Simulation summary

formula & space group & case & theory & remark & result & experiment \\
\hline
C14H12CdO7 & #46 & - & r2SCAN+rVV10 & - & electron effective mass along the b axis 5.7 m0; electron effective mass along c 9.2 m0; electron effective mass along a 9.7 m0 & - \\
Hf2CoRhBi2 & #6 & - & r2SCAN & - & electron effective mass 1.50 m0 & - \\
Mg2BN2Br & #15 & - & r2SCAN & - & heat of formation -1.27 eV per atom & - \\
NaMg2V3O10 & #2 & - & r2SCAN & - & me* (DOS) 19 m0; NC (300 K) 2.1e+21 cm⁻³; energy separation to the next conduction band 0.00 eV; mh* 9.4 m0; hole DOS effective mass 9.1 m0; effective density of states for holes at T = 300 K 6.9e+20 cm⁻³ & - \\
TaSi2(10-10) (P6422) contact on Ca3SnO(110) (Pm-3m) & - & - & r2SCAN+rVV10 with HSE06 band edges & this method failed a lab check: a barrier's change between two metals on one substrate & n-type Schottky barrier height 0.667 eV; p-type Schottky barrier height -0.427 eV & - \\
Rb2MgSn & #63 & - & r2SCAN & - & 4p-projected electron count per Rb site in the occupied bands 6.0; centroid of the occupied Rb 4p PDOS (E_VBM = 0) -12.54 eV; 5s-projected electron count per Sn site in the occupied bands 1.7; centroid of the occupied Sn 5s PDOS (E_VBM = 0) -6.42 eV; 5p-projected electron count per Sn site in the occupied bands 4.1; centroid of the occupied Sn 5p PDOS (E_VBM = 0) -0.80 eV & - \\
Rb2Ag2NpS4 & #12 & - & r2SCAN+rVV10 & - & distance to the convex hull 0.0 meV per atom; cohesive energy (E_coh) 4.05 eV per atom; ρ 5.54 g/cm3; SOC-corrected formation energy -1.242 eV per atom & - \\
gold(II) fluoride & #64 & - & BEEF-vdW & doubtful: it relaxed to a cell whose proportions differ from the given one's by over 8% & atomic volume 18.1 A^3/atom & - \\
β-gallia & #12 & H_{i}–Fe_{Ga} & r2SCAN & - & charge-state transition level (2+/+) referenced to the VBM 0.16 eV; charge-state transition level (+/0) referenced to the VBM 2.57 eV & - \\
RbUO3 & #221 & absolute temperature 300 K & r2SCAN+U & - & phonon frequency at which cumulative κ_lat reaches 50% of the total 101 cm^-1; phonon frequency at which cumulative κ_lat reaches 90% of the total 301 cm^-1 & - \\
La2Fe3Ge5 & #12 & - & r2SCAN & - & heat of formation -0.41 eV per atom & - \\
CaAg2S2 & #141 & - & r2SCAN+rVV10 & - & bulk modulus B0 54 GPa & - \\
ZnRhF7 & Imma & - & r2SCAN & - & closest Rh–F contact distance 1.81 angstrom; closest Zn–F contact distance 1.89 angstrom & - \\
ScNiZn & #189 & - & r2SCAN & - & atomic volume 15.3 A^3/atom & - \\
Cu2Ge3O8 & #12 & - & r2SCAN shifted to the HSE06 gap & - & optical absorption edge at 1 μm⁻¹ (direct transitions only) 3.80 eV; computed absorption threshold measured from the band-gap energy 0.05 eV; optical absorption edge at 10 μm⁻¹ (direct transitions only) 4.41 eV; α_dir(589 nm) 0.00 per μm; ideal PCE at 0.5 μm absorber thickness (direct transitions only) 0.2 % & - \\
ordered Mg0.75Zn0.25O & #8 & point defect Li_{Zn}, at the chemical potential limit most favorable to the defect & r2SCAN with HSE06 band edges & further charges may be stable & E_form at the VBM (q = 0) 1.45 eV; E_form at the VBM (q = -1) 2.98 eV & - \\
Ba2LaZn2TaO8 & #123 & - & HSE06+SOC & - & electrical conductivity per relaxation time σ/τ of the undoped material at 600 K 3.7e-05 ×10¹⁸ per Ω m s; electrical conductivity per relaxation time σ/τ of the undoped material at 900 K 0.0035 ×10¹⁸ per Ω m s & - \\
Mg2WMoO6 & #146 & point defect Cl_{O} (site 2 of 2), site fraction 1/24 & HSE06 & - & near-Fermi-level density of states (DOS, window half-width ≈ 0.4 eV) 0.007 states/eV per atom; cell spin magnetic moment 7 Bohr magnetons; largest local magnetic moment (spin contribution) 1.868 Bohr magnetons & - \\
ordered InTe0.5Se0.5 & #8 & +3% axial strain along [010] at fixed cross-section & GLLB-SC & - & computed bandgap energy 0.84 eV & - \\
BaAu2F8 & #97 & - & r2SCAN & - & me* (DOS) 8.2 m0; NC (300 K) 5.9e+20 cm⁻³; energy separation to the next conduction band 0.05 eV; mh* 5.2 m0; hole DOS effective mass 6.9 m0; effective density of states for holes at T = 300 K 4.5e+20 cm⁻³ & - \\
Mg2Ir5B2As & #127 & - & r2SCAN & - & interband imaginary permittivity ε″ at 0.5 eV 37; interband imaginary permittivity ε″ at 0.75 eV 28; interband imaginary permittivity ε″ at 1 eV 21; interband imaginary permittivity ε″ at 1.25 eV 16; interband imaginary permittivity ε″ at 1.5 eV 20; interband imaginary permittivity ε″ at 2 eV 18 & - \\
(101) Rh3Ni4 surface & #139 & 7.8 Å thick layer & r2SCAN+rVV10 & doubtful: it includes the strain energy of another functional's geometry & specific surface energy 2.68 J/m² & - \\
wurtzite aluminium arsenide & #186 & uniaxial strain ε = -2.4% along [0001] & GFN1-xTB (tight binding) & - & atomic volume 21.4 A^3/atom & unstrained AlAs (F-43m): volume = 22.67 Å³/atom (diffraction) \\
InGa2AlAs4 & P-42m & - & LDA & without LO-TO splitting & highest Γ-point phonon frequency 356 cm^-1 & - \\
CaYCr2O8 & F222 & - & r2SCAN+U & - & electron effective mass along the b axis 3.1 m0; electron effective mass along a 3.3 m0; electron effective mass along c 6.9 m0 & - \\
HgCd3Se4 & P-43m & - & r2SCAN+SOC & The undoped crystal's own electrons and holes change the coefficient by 10 μV/K or more up to 10¹⁸ per cm³ at 600 K and up to 10¹⁹ at 900 K, and the second set's often at heavier doping and lower temperature too. Those values, of which some even have their sign reversed, hang on the gap, and on giving electrons and holes the same relaxation time. r2SCAN usually makes a gap too narrow. HSE06 gives these bands a gap of 0.94 eV & electrical conductivity per relaxation time σ/τ of the undoped material at 300 K 8.9e-05 ×10¹⁸ per Ω m s; electrical conductivity per relaxation time σ/τ of the undoped material at 600 K 0.031 ×10¹⁸ per Ω m s; electrical conductivity per relaxation time σ/τ of the undoped material at 900 K 0.27 ×10¹⁸ per Ω m s & - \\
TiFe6Al5 & #12 & - & r2SCAN & - & D(EF) 0.54 per eV per atom & - \\
V2CrCo & #123 & - & r2SCAN & - & interband imaginary permittivity ε″ at 3 eV 33; interband imaginary permittivity ε″ at 5 eV 9.0 & - \\
Cs2PbZn2S4 & #12 & - & r2SCAN+rVV10 & - & computed bandgap energy 1.85 eV & - \\
La2O2(O2) & #12 & mobile holes (h⁺) & HSE06+SOC & - & (PF/τ)_max (300 K) 21 ×10¹⁰ W/(m K² s); (PF/τ)_max (600 K) 43 ×10¹⁰ W/(m K² s); (PF/τ)_max (900 K) 49 ×10¹⁰ W/(m K² s) & - \\
Ba2ZnSn & P21/m & - & r2SCAN & - & Ba 5d partial density of states at the Fermi level per eV per Ba atom 0.17; Zn 3d partial density of states at the Fermi level per eV per Zn atom 0.001; Sn 5s partial density of states at the Fermi level per eV per Sn atom 0.007; Sn 5p partial density of states at the Fermi level per eV per Sn atom 0.15 & - \\
SrGd2O4 & Fd-3m & - & r2SCAN & - & atomic volume 17.4 A^3/atom & SrGd2O4 (Pnma): volume = 15.12 Å³/atom (diffraction) \\